monoclinic VScAg2S4 in C2/m by r²SCAN → magnetic moment per atom 0.00 μ_B/atom
RbBO2 in Fd-3m by r²SCAN → E_f -2.12 eV atom⁻¹ [measured: RbBO2 (R-3c): formation enthalpy = -2.516 eV/atom (298 K)]
tetragonal Be4Ca3Si4 in I4/mmm by r²SCAN → magnetic moment per atom 0.00 μ_B/atom
tetragonal RuFe2Sr3O9 in P4/mmm, double counting: following, kelvin: 600 by PBEsol+DMFT at 600 K → magnetic-ion character at the poorer band edge in DMFT, set to 0 if gapless or if a wide band determines the gap 0.0 %
orthorhombic tin (Sn) in Cmce by WC → volume per atom 30.3 A^3/atom [measured: Sn (I41/amd): volume = 27.05 Å³/atom (diffraction)]
tetragonal LuNdO2Br2 in P4mm by r²SCAN+rVV10 → density 6.97 g/cm³, formation energy ΔEcp relative to the most competing phases 32 meV atom⁻¹
A15 OsNb3 in Pm-3n by SevenNet-0 (machine-learned potential) → E_f -0.26 eV atom⁻¹
hexagonal CrMoP2 in P63/mmc by r²SCAN → compression modulus 137 GPa
rhombohedral Li6NCl3 in R-3 by HSE → calculated band gap 3.75 eV
rhombohedral Cu2Li3S3 in R-3m by r²SCAN, for the best-conducting or the mean polarisation → lowest plasmon excitation energy (polarization-averaged or polarized along the best-conducting direction) 1.88 eV
monoclinic SnGeBr2I2 in P2/m, 2D sheet, 3 ML by rVV10 → energy of cleavage 0.27 J m-2
orthorhombic CuLuBaTe3 in Cmcm by HSE06 under pressure (with r²SCAN+rVV10's cells and pressures) → volume deformation potential aV of the HSE06 gap 2.83 eV, HSE06 volume deformation potential of the minimum direct band gap 1.38 eV
trigonal AlGeSbO6 in P312 by HSE → calculated band gap 3.36 eV
perovskite rubidium calcium hydride by r²SCAN → density 2.32 g/cm³, formation energy ΔEcp relative to the most competing phases 9 meV atom⁻¹, cohesive energy (E_coh) 2.46 eV atom⁻¹
BiBrCl2 in P21/c by r²SCAN+D4 → density 5.31 g/cm³, formation energy ΔEcp relative to the most competing phases 11 meV atom⁻¹
tetragonal AlGa2InP4 in P-42m by PET-OMAD-S (machine-learned potential) → compression modulus 76 GPa
orthorhombic Au2Pt2Gd in Cmmm by r²SCAN → density 17.28 g/cm³, cohesive energy (E_coh) 5.18 eV atom⁻¹, density of states at the Fermi level 0.17 per eV per atom
ScInO3 in R-3, (0001) surface, 4.8 Å film by HSEsol → calculated minimum direct energy gap 3.546 eV
TlPbCl3 in Cmcm by a fit to the RPA's screening (on r²SCAN's bands) → inverse screening radius 1.19 Å⁻¹
GaAlP2 in P3m1, -2% biaxial strain in the (0001) plane by GFN1-xTB (tight binding) → volume per atom 21.2 A^3/atom
trigonal RuCa2Br6 in P-31m by r²SCAN → magnetic moment per atom 0.00 μ_B/atom
cubic Li8TeO3 in Pm-3m by r²SCAN (remark: doubtful: the cell and its end members may not have kept one structure) → ΔE_mix vs. Fm-3m Li2O and Fm-3m Li2Te 326.6 meV atom⁻¹
RbCoVO4 in P63 by r²SCAN+U → highest magnetic moment on any atom 2.47 μB, magnetisation μ0M 0.00 T, min(E_non-FM) − EFM -3 meV per magnetic atom
tetragonal Sn2HfSr3O9 in P4/mmm by GGA-PBE (remark: doubtful) → mh* (harmonic average over directions) 1.753 m_e